* Sr3Rh2 [R-3]: r2SCAN meta-GGA theoretical band gap 0.00 eV
* ytterbium technetium hydride (Yb2TcH6) [Fm-3m, #225]: r2SCAN meta-GGA net moment 0.00 μB per atom
* CuAsTe2 [Pnma]: r2SCAN+rVV10 shifted to the HSE06 gap refractive index at long wavelengths 4.56, electronic permittivity 20.8, refractive index at 589 nm 4.21, birefringence at long wavelengths 1.482, birefringence at 589 nm 0.507, onset of direct absorption at 1 per μm 0.84 eV
* Ag2CdGeS4 [Pna21, #33]: r2SCAN+SOC energy of formation -0.47 eV per atom
* glassy silicon aluminum strontium zirconium oxynitride (Al/(Si+Al+Sr+Zr) = 0.23, Sr/(Si+Al+Sr+Zr) = 0.23, Zr/(Si+Al+Sr+Zr) = 0.23, N/(N+O) = 0.44): r2SCAN+rVV10 (remark: a learned potential made the glass; this method failed its lab check; its conductivities tend to be low) Allen-Feldman thermal conductivity at 300 K 0.755 W/(m K), thermal diffusivity at 300 K 0.363 mm²/s
* Sc6CuTe2 [P-62m]: r2SCAN meta-GGA theoretical band gap 0.00 eV
* Y6Sb2Te3Se [C2/m, #12]: r2SCAN+rVV10 mean interband ε2 from 800 to 2500 nm 15
* platinum vanadium telluride (PtVTe2) [P21/c, #14]: r2SCAN+rVV10 mean Bader basin volume (Pt) 20.7 Å³, mean Bader basin volume (V) 11.0 Å³, mean Bader basin volume (Te) 31.6 Å³
* Ta-Nb compound Ta2Nb [I4/mmm, #139]: r2SCAN meta-GGA (remark: metallic, and in good metals electrons carry most of the heat) electronic thermal conductivity by Wiedemann Franz at 300 K (PBEsol) 48 W/(m K), bulk over shear modulus 3.50, longitudinal sound speed 4.37 km/s, transverse sound speed 1.99 km/s, mean sound speed 2.24 km/s, Debye temperature 254 K, minimum lattice thermal conductivity 0.68 W/(m K)
* Cs2TeO2F4 [I4/mmm, #139]: HSE06+BSE binding energy of the lowest direct exciton 3.095 eV, energy of the lowest bright exciton 2.826 eV
* Ge5Te4S [Imm2, #44]: r2SCAN+SOC r2SCAN gap with the coupling 0.27 eV
* Sr-Au-In compound Sr3Au3In8 [C2/m, #12]: r2SCAN meta-GGA mean Bader charge (Sr) 1.37 e, mean Bader charge (Au) -1.18 e, mean Bader charge (In) -0.07 e
* rubidium lithium iridium bromide (Rb2LiIrBr6) [P-3m1, #164]: HSE06 hybrid DFT lowest optical phonon at the zone centre (negative if imaginary) 16.91 cm⁻¹
* C3H4N9O3Rb [P-1, #2]: HSE06 hybrid DFT theoretical least direct gap 3.63 eV, theoretical band gap with spin-orbit coupling 3.63 eV
* zinc iridium fluoride (ZnIrF6) [P-31c, #163]: r2SCAN meta-GGA distance to the next valence band of its spin 0.00 eV
* Li-V-Os-Sn compound LiVOsSn [F-43m, #216]: HSE06 hybrid DFT theoretical band gap 0.82 eV
* wurtzite BeTe: HSE06 hybrid DFT theoretical least direct gap 3.51 eV [experiment: BeTe (F-43m): smallest direct gap 4.1 eV (298 K)]
* sodium lithium scandium chloride (NaLiScCl5) [C2/c, #15]: HSE06 hybrid DFT theoretical band gap 5.26 eV
* barium erbium oxide (Ba3Er4O9) [R32, #155], (01-12)-oriented surface: r2SCAN meta-GGA (remark: 4f levels left out) surface ionization energy 4.19 eV
* Ti-V-Cr compound TiV2Cr2 [Cmcm, #63]: r2SCAN+SOC orbital moments (spins along c, Ti) 0.004 μB, orbital moments (spins along a, Ti) 0.003 μB
* yttrium silver tin sulfide (YAgSnS3) [Pnma, #62]: r2SCAN meta-GGA energy above hull 60 meV/atom, cohesive energy 4.33 eV/atom, density 4.72 g/cm³, formation energy with spin-orbit coupling -1.143 eV/atom
* C14H12N2O8 [P-1, #2]: r2SCAN+rVV10 gap slope with pressure 63.8 meV/GPa, theoretical gap slope with log volume -1.27 eV, theoretical least direct gap slope with log volume -1.27 eV, hydrostatic bulk modulus 20.0 GPa
* Fe-Ni compound FeNi2 [I4/mmm, #139]: r2SCAN meta-GGA magnetisation 1.50 T, spin polarisation at Fermi level -55 % [experiment: FeNi2 (alloy, Fm-3m): saturation moment per atom 1.444 μB (2 K, SQUID)]
* ScTi5N6 [C2/m]: r2SCAN+DMFT at 600 K magnetic ions' share of the states at the poorer edge of the gap by DMFT, taken as 0 if there is no gap or a wide band sets it 0.00 %
* SrAgZnSn2 [I-4m2]: r2SCAN meta-GGA density 6.59 g/cm³
* NbB5O10 [P21/c, #14]: r2SCAN meta-GGA distance to the next valence band 0.00 eV
* calcium tantalum oxide (Ca3Ta2O8) [I41/a, #88]: r2SCAN meta-GGA vibrational free energy (50 K) 64 meV/atom, vibrational free energy (100 K) 63 meV/atom, vibrational free energy (200 K) 53 meV/atom, vibrational free energy (298 K) 36 meV/atom, vibrational free energy (600 K) -53 meV/atom, vibrational free energy (1000 K) -226 meV/atom
* crystalline W3Ta in contact with a-Al2O3: r2SCAN meta-GGA (remark: a learned potential made the glass; this method failed its lab check) effective work function 4.301 eV
* Bi2Se2S [R3m, #160], at 300 K: r2SCAN+rVV10 frequency below which heat is carried in 100 nm grains (50%) 36 cm-1, frequency below which heat is carried in 100 nm grains (90%) 108 cm-1
* LiGaAs2O7 [C2], electrons: HSE06+SOC Seebeck coefficient at 300 K (doping 1e+18 per cm³) -372 μV/K, Seebeck coefficient at 300 K (doping 1e+19 per cm³) -185 μV/K, Seebeck coefficient at 300 K (doping 1e+20 per cm³) -54 μV/K
* EuHgGeSe4 [Ama2, #40]: r2SCAN+rVV10 energy above hull 0.0 meV/atom, cohesive energy 3.47 eV/atom, density 6.54 g/cm³, formation energy with spin-orbit coupling -0.894 eV/atom [experiment: density 6.606 g/cm³ (orthorhombic, calculated from X-ray cell)]
* rubidium magnesium oxide (Rb2MgO2) [Ibam, #72]: BEEF-vdW lowest optical phonon at the zone centre (negative if imaginary) 46.86 cm⁻¹